First-principles data

HgZnTe2 in I-42d, temperature: 300; Boltzmann equation in the hybrid HSE06; mean lattice thermal conductivity at 300 K by the Boltzmann equation in HSE06 1.63 W/(m K); lattice thermal conductivity in its worst direction at 300 K by the Boltzmann equation in HSE06 1.59 W/(m K); ratio of the best direction's lattice thermal conductivity to the worst's at 300 K by the Boltzmann equation in HSE06 1.06; mean width of the phonons, as a share of their frequency, at 300 K by the Boltzmann equation in HSE06 3.10 %; share of the lattice thermal conductivity that is tunnelling between modes at 300 K by the Boltzmann equation in HSE06 5.00 %
luzonite-type InGa3N4, temperature: 300; Boltzmann equation in the hybrid HSE06; mean lattice thermal conductivity at 300 K by the Boltzmann equation in HSE06 96.05 W/(m K); lattice thermal conductivity in its worst direction at 300 K by the Boltzmann equation in HSE06 96.05 W/(m K); ratio of the best direction's lattice thermal conductivity to the worst's at 300 K by the Boltzmann equation in HSE06 1.00; mean width of the phonons, as a share of their frequency, at 300 K by the Boltzmann equation in HSE06 0.20 %; share of the lattice thermal conductivity that is tunnelling between modes at 300 K by the Boltzmann equation in HSE06 1.00 % [expt.: In0.25Ga0.75N (alloy, P63mc): thermal conductivity = 2.8 W/(m K) (film, 608 nm, 295 K, time-domain thermoreflectance)]
gallium antimonate in I4_1md, temperature: 300; Boltzmann equation in the hybrid HSE06; mean lattice thermal conductivity at 300 K by the Boltzmann equation in HSE06 25.47 W/(m K); lattice thermal conductivity in HSE06 at 300 K in the worst direction 23.9 W/(m K); ratio of the best direction's lattice thermal conductivity to the worst's at 300 K by the Boltzmann equation in HSE06 1.20; mean width of the phonons, as a share of their frequency, at 300 K by the Boltzmann equation in HSE06 1.04 %; share of the lattice thermal conductivity that is tunnelling between modes at 300 K by the Boltzmann equation in HSE06 2.18 %
GePS in Pnma, temperature: 300; Boltzmann equation in the hybrid HSE06; mean lattice thermal conductivity at 300 K by the Boltzmann equation in HSE06 11.22 W/(m K); lattice thermal conductivity in HSE06 at 300 K in the worst direction 2.84 W/(m K); ratio of the lattice thermal conductivity in HSE06 at 300 K in the best direction to that in the worst 8.6; mean width of the phonons, as a share of their frequency, in HSE06 at 300 K 0.6 %; share of the lattice thermal conductivity that is tunnelling between modes at 300 K by the Boltzmann equation in HSE06 1.17 %